{"formula": "Nb4WSe10", "sg": "R3m", "case": "-1.5% biaxial strain in the (0001) plane", "xc": "GFN1-xTB (tight binding)", "calculated Eg [eV]": 0.0}
{"formula": "Tl4PaSe4", "sg": "C2/m", "xc": "r²SCAN+rVV10", "dNN(Pa–Se) [Å]": 2.84, "dNN(Tl–Se) [Å]": 3.00}
{"formula": "FeSi2", "sg": "Fm-3m", "experimental value": "FeSi2 (P4/mmm): volume = 12.88 Å³/atom (diffraction)", "xc": "vdW-DF-cx", "V/N [Å^3/atom]": 13}
{"formula": "CdAs2Cl2", "sg": "R-3m", "xc": "rev-vdW-DF2", "magnetic moment [Bohr magnetons per atom]": 0.0}